Computed values

r2SCAN predicts that FeNbGe in P-62m, No. 189 has a calculated energy gap of 0.00 eV. r2SCAN with HSE06 band edges predicts that P at the Si position in barium magnesium disilicate in P-42_1m, No. 113 (at the allowed chemical potentials that minimize its formation energy) (remark: further charges may be stable) has a ΔHf (EF = E_VBM + Eg/2) of -0.05 eV. r2SCAN+rVV10 gives fcc Pt(100) grown on tetragonal PbClF(001) a closest atomic contact across the interface of 2.36 Å and an interface dipole potential of 0.34 eV. r2SCAN shifted to the HSE06 gap gives β-molybdenum trioxide a long-wavelength refractive index of 2.34, a high-frequency dielectric constant of 5.48, a real part of the complex refractive index at 589 nm of 2.46, a static electronic birefringence of 0.223, a birefringence Δn at 589 nm of 0.282 and an Abbe number (νd) of 14. Experimentally, MoO3 (Pnma) has a refractive index of 2.3 and an electronic permittivity of 5.7. r2SCAN+U predicts that ferric titanate in P1, No. 1 has a mean atomic volume of 11.5 Å^3/atom. Measurements on Fe2TiO5 (C2/c) find a volume of 10.43 Å³/atom (diffraction). HISS predicts that SnSSe (110) in F-43m, No. 216 (9.4-Å-thick slab) has a calculated energy gap of 1.65 eV. As measured, SnSSe (alloy, P-3m1) has a band gap of 1.59 eV (nanostructure, diffuse reflectance). HSE06 gives Zr5Hf3Ba8O24 in Pm-3m, No. 221 a calculated band gap with SOC of 4.80 eV. r2SCAN predicts that InNbRu2 in Fm-3m, No. 225 has an imaginary dielectric function ε2 (interband only) at 0.5 eV of 8.5, an imaginary dielectric function ε2 (interband only) at 0.75 eV of 9.6, an imaginary dielectric function ε2 (interband only) at 1 eV of 14, an imaginary dielectric function ε2 (interband only) at 1.25 eV of 20, an imaginary dielectric function ε2 (interband only) at 1.5 eV of 22 and an imaginary dielectric function ε2 (interband only) at 2 eV of 29. r2SCAN+rVV10 predicts that TiHfSe4 (100) in P2/m, No. 10 has a surface IP of 5.59 eV. r2SCAN+U+rVV10 gives Mn2(OH)2BrCl in P3m1 a convex hull distance ΔE_hull of 23 meV per atom and a crystallographic density Dx of 3.84 g cm⁻³. r2SCAN gives SnMnSr in P4/nmm, No. 129 an electron effective mass mn* (density of states) of 0.42 mₑ, an effective density of states in the conduction band at 300 K of 6.9e+18 per cm³, an energy distance to the next-lowest conduction band with the same spin orientation of 0.00 eV, a mh of 0.34 mₑ, an effective hole mass for density of states calculations of 1.2 mₑ and an effective density of states for holes at T = 300 K of 3.3e+19 per cm³. r2SCAN+rVV10 predicts that BaAg2SiSe4 in I-42m has a crystallographic density Dx of 5.63 g cm⁻³, an E_compound − E_competing phases of -10 meV per atom and a cohesive energy of 3.94 eV/atom. In experiments on BaAg2SiSe4 (I-42m), the density is 5.631 g/cm³ (tetragonal, calculated from X-ray cell).